DFT results

crystal  space group  case  functional  remark  result  measured
InGaAs (In content 81.25%)–Al0.5625Ga0.4375As0.375Sb0.625 heterointerface (substrate: InP(001))  -  -  HSE06+SOC  -  electron barrier from In0.8125Ga0.1875As into Al0.5625Ga0.4375As0.375Sb0.625 1.16 eV; hole barrier from In0.8125Ga0.1875As into Al0.5625Ga0.4375As0.375Sb0.625 -0.213 eV; theoretical Eg(In0.8125Ga0.1875As) 0.421 eV; theoretical Eg(Al0.5625Ga0.4375As0.375Sb0.625) 1.37 eV  -
Zr4MnZn3  P4/mmm, #123  -  r2SCAN meta-GGA  -  m(Mn) 3.40 Bohr magnetons  -
CaAl2ON2  Cmc21, #36  -  r²SCAN+U, at the ground state's structure  -  predicted Ce³⁺ 5d level position below the host CBM 0.98 eV  -
Cs2UBr2Cl4  I4/mmm  -  r²SCAN+U  -  magnetic moment 0.22 μB/atom  -
orthorhombic perovskite strontium plumbate  -  -  HSE06 hybrid DFT  -  theoretical Eg (direct) 1.38 eV  band gap 1.76 eV (optical)
Sr2AuO3  Cmcm, #63  -  r²SCAN with independent particles and HSE06's gap, at long wavelengths  -  Δn(ω→0) in the IPA 0.109; n(0) (IPA) 2.26  -
CaZr0.75Rh0.25O3  Pnma  random alloy  r2SCAN meta-GGA  -  average zirconium–oxygen nearest-neighbour (NN) separation 2.09 angstrom; average rhodium–oxygen nearest-neighbour (NN) separation 2.02 angstrom  -
GdPtSn  P-62m, #189  -  r2SCAN meta-GGA  -  ρ_calc 11.84 g cm⁻³; energy relative to competing phases -137 meV atom⁻¹; cohesive energy per atom 5.46 eV atom⁻¹; DOS at the Fermi level 0.29 per eV per atom  -
SrGaSi  P-6m2  -  HSE06 hybrid DFT  -  volume per atom 24.0 Å^3/atom  -
ordered AgAlTe1.5S0.5  C2, #5  -  r²SCAN+rVV10  -  nearest-neighbour Al–S distance 2.28 angstrom; nearest-neighbour Ag–S distance 2.55 angstrom; nearest-neighbour Al–Te distance 2.61 angstrom  -
VAlO3 (100)  P21/m, #11  4.9 Å film  vdW-DF2  not the ground state  maximum site-projected spin moment 1.748 Bohr magnetons  -
CsMgAlH6  Imma, #74  -  r2SCAN meta-GGA  -  electron effective mass along a 0.67 m₀; electron m* (∥ b) 0.72 m₀; electron mass parallel to the c-axis 0.80 m₀  -